Computed values

At the r2SCAN with HSE06 band edges level, interstitial Ag in CaAgP (P-62m) (in the growth that favours it most) shows a formation energy with Fermi level in mid gap of 3.37 eV. According to DFT-r2SCAN, HfZrRhZn (P4mm) has a mean Bader basin volume (Hf) of 14.5 Å³, a mean Bader basin volume (Zr) of 15.2 Å³, a mean Bader basin volume (Rh) of 22.3 Å³ and a mean Bader basin volume (Zn) of 19.0 Å³. According to HSE06 with spin–orbit coupling, Ba2MgP2 (Cmc21, #36) has a undoped Seebeck coefficient (900 K) of -420 μV/K. At the DFT-PBEsol level, BaSrAu4Ag2Zn4 (C2/m) shows a longitudinal speed of sound in a polycrystal of 3.258 km/s, a transverse speed of sound in a polycrystal of 1.618 km/s and an elastic Debye temperature of 197.0 K. According to r2SCAN with spin–orbit coupling, electrons in Cu2CdSnSe2S2 (C2) (remark: The undoped crystal's own electrons and holes change the coefficient by 10 μV/K or more up to 10¹⁸ per cm³ at 600 K and up to 10¹⁹ at 900 K, and the second set's often at heavier doping and lower temperature too. Those values hang on the gap, and on giving electrons and holes the same relaxation time. r2SCAN usually makes a gap too narrow. HSE06 gives these bands a gap of 0.83 eV) has a highest power factor over relaxation time (with a coefficient of at least 100 microvolt per K, 300 K) of 0.72 ×10¹⁰ W/(m K² s), a highest power factor over relaxation time (with a coefficient of at least 100 microvolt per K, 600 K) of 2.3 ×10¹⁰ W/(m K² s) and a highest power factor over relaxation time (with a coefficient of at least 100 microvolt per K, 900 K) of 5.9 ×10¹⁰ W/(m K² s). At the DFT-r2SCAN level, CaF6Te (C2/m, #12) shows a mean electron effective mass of 1.60 m_e. At the r2SCAN+rVV10 level, C13H11IN2O4S (P-1, #2) shows a volume of 11 Å³/atom. At the DFT-r2SCAN level, Ga2HfZn2 (Cmcm, #63) (remark: metallic, and in good metals electrons carry most of the heat) shows a bulk over shear modulus of 1.56, a longitudinal sound speed of 4.69 km/s, a transverse sound speed of 2.76 km/s, a mean sound speed of 3.06 km/s, a Debye temperature of 361 K and a minimum lattice thermal conductivity of 0.89 W/(m K). According to DFT-r2SCAN, AuTh (Cmcm, #63) has an interband ε2 (3 eV) of 7.3 and an interband ε2 (5 eV) of 7.2. According to DFT-r2SCAN, MgNd2O6Sn (P21/c, #14) (at 600 K) has a lattice thermal conductivity (a) of 2.8 W/(m K), a lattice thermal conductivity (b) of 2.4 W/(m K) and a lattice thermal conductivity (c) of 2.7 W/(m K). According to r2SCAN+rVV10, SSeTeZr (P21/m, #11) has a permittivity at 633 nm (ε1) of 6.2 and a permittivity at 633 nm (ε2) of 12. According to DFT-PBEsol, CoNiPt4 (P4/nmm, #129) has a lattice constant a of 2.705 Å, a lattice constant c of 22.35 Å, a density of 18.24 g/cm³, a mean distance to the nearest neighbour of 2.596 Å, a shortest distance from Pt to its first shell of neighbours of 2.591 Å and a longest distance from Pt to its first shell of neighbours of 2.834 Å. At the DFT (LDA) level, NbO4Zr (I-4m2, #119) (remark: doubtful: it includes the strain energy of another functional's geometry) shows a formation energy of -3.4 eV/atom. According to DFT-HSE06, the (100) surface of BaAg2SiSe2Te2 (C2) (14.7 Å film) has a mean distance to the nearest neighbour of 2.578 Å, a distance between the film's outermost nuclei of 14.75 Å and a shortest distance between two atoms of 2.264 Å. According to r2SCAN+rVV10, Al2Br8CsIn (R-3, #148) has a formation energy of -1.4 eV/atom. According to r2SCAN+rVV10, a-GeAsPSe (atomic ratio Ge:As:P:Se = 16:18:7:59) (remark: a learned potential made the glass) has a harmonic heat capacity (500 K) of 0.330 J/(g K) and a harmonic heat capacity (600 K) of 0.332 J/(g K). At the GW (G₀W₀@r2SCAN) level, B4O7Sr (Pmn21, #31) shows a calculated least direct gap of 11.23 eV, a quasiparticle weight at valence top of 0.82, a quasiparticle weight at conduction bottom of 0.87, a calculated band gap with spin-orbit coupling of 10.84 eV and a calculated least direct gap with spin-orbit coupling of 11.23 eV. In experiments on it, the optical gap is 10.33 eV (orthorhombic Pmn21, optical absorption edge). At the r2SCAN+U and HSE06 level, AsCoHO5Sr (P212121, #19) shows a highest polar longitudinal frequency of 3537 cm-1. At the PBE0 level, C on O's site next to Ga on Si's site in α-quartz SiO2 (P3221) (remark: C_O–Ga_Si(+3) can rearrange into a lower defect; C_O–Ga_Si(+3) may not be converged; C_O–Ga_Si can rearrange into a lower defect; the host may rearrange around C_O–Ga_Si(+3)) shows a binding energy (positive if they attract) (C_O(+2) + Ga_Si(+1) → C_O–Ga_Si(+3)) of 6.18 eV. At the r2SCAN+rVV10 level, Ir2SiTe3 (P21, #4) shows a density of 10.65 g/cm³, an energy above competing phases of 55 meV/atom and a cohesive energy of 4.98 eV/atom. According to DFT-r2SCAN, Ca3Th2ZrP6 (C2/m) has a mean electron effective mass of 0.27 m_e. At the HSE06 with spin–orbit coupling level, electrons in C12H2AgBr2N4 (P-1) shows a Seebeck coefficient at 900 K (doping 1e+18 per cm³) of 41 μV/K, a Seebeck coefficient at 900 K (doping 1e+19 per cm³) of -21 μV/K, a Seebeck coefficient at 900 K (doping 1e+20 per cm³) of -235 μV/K and a Seebeck coefficient at 900 K (doping 1e+21 per cm³) of -72 μV/K. At the DFT-r2SCAN level, MgTiZr3 (C2/m, #12) (remark: metallic, and in good metals electrons carry most of the heat) shows a bulk over shear modulus of 2.09, a longitudinal sound speed of 5.03 km/s, a transverse sound speed of 2.72 km/s, a mean sound speed of 3.04 km/s, a Debye temperature of 323 K and a minimum lattice thermal conductivity of 0.74 W/(m K). According to r2SCAN+rVV10, Sb(0001)/single-layer BiOCl has a unrelaxed work of separation of 0.252 J/m², a spacing of 2.994 Å, a work function of the contact of 4.480 eV and a change of vacuum level on adding the sheet of 0.163 eV.